Calculated properties

Within the Bethe-Salpeter equation (on r2SCAN's bands), CsNaBaH4 in I4mm is found to have a Bethe-Salpeter binding energy Eb of the first singlet exciton of 0.664 eV, a splitting between the lowest singlet and the lowest bright exciton of 21 meV, a total oscillator strength of the lowest bright exciton of 3.57 per nm³, a f_osc (first bright exciton, optimal polarization) of 5.4 per nm³ and an exciton singlet–triplet splitting of 294.0 meV.
BeZrN2 in P2_1/c, no. 14 was studied in PBE, where its density equals 4.57 g cm⁻³ and its E_coh equals 6.36 eV/atom.
zirconium monosulfide in P4/nmm, no. 129 was studied in PBEsol, where its DOS near EF (about ±0.2 eV) equals 0.662 states/eV per atom, its orientationally averaged unscreened plasma frequency equals 6.230 eV, its ab-plane unscreened plasma frequency equals 7.237 eV, its intraband plasma frequency ωp (E ∥ c) equals 3.418 eV, its orientationally averaged ρλ figure of merit equals 8.606 10⁻¹⁶ Ω m² and its ab-plane ρ × λ equals 6.686 10⁻¹⁶ Ω m².
A freestanding sheet of In2SeS in P3m1, no. 156 (1 layer) was studied in PBE+D3(BJ), where its energy of cleavage equals 0.30 J/m².
CsHfIO6 in P4_122, no. 91 was studied in r2SCAN+rVV10, where its wavenumber of the softest optical phonon equals 25 cm⁻¹ and its highest zone-centre vibrational frequency including the LO shift equals 916 cm⁻¹.
Within HSE06, SrCaPb in Pnma, no. 62 is found to have a cell volume per atom of 35.3 Å³/atom. Experiment gives it a volume of 35.84 Å³/atom (diffraction).
C54 titanium disilicide (-0.75% uniaxial strain along [010]) was studied in LDA, where its DOS near EF (about ±0.2 eV) equals 0.352 states/eV per atom, its strain energy equals 0.792 meV per atom and its uniaxial stress (tension positive) equals -2.598 GPa.
alpha-tin in Fd-3m, no. 227 (at 1.5 GPa) was studied in r2SCAN, where its a-axis lattice constant equals 6.496 angstrom, its density equals 5.753 g cm⁻³, its average nearest-neighbor distance ⟨dNN⟩ equals 2.813 angstrom, its minimum distance from Sn to its nearest neighbors equals 2.813 angstrom, its distance from tin to the furthest atom in its first coordination sphere equals 2.813 angstrom and its volume change equals -3.176 %. Experiment gives Sn (grey, Fd-3m) at ambient pressure a = 6.49 Å (293 K). Experiment gives Sn (α, Fd-3m) at ambient pressure a density of 5.76 g/cm³ (293 K).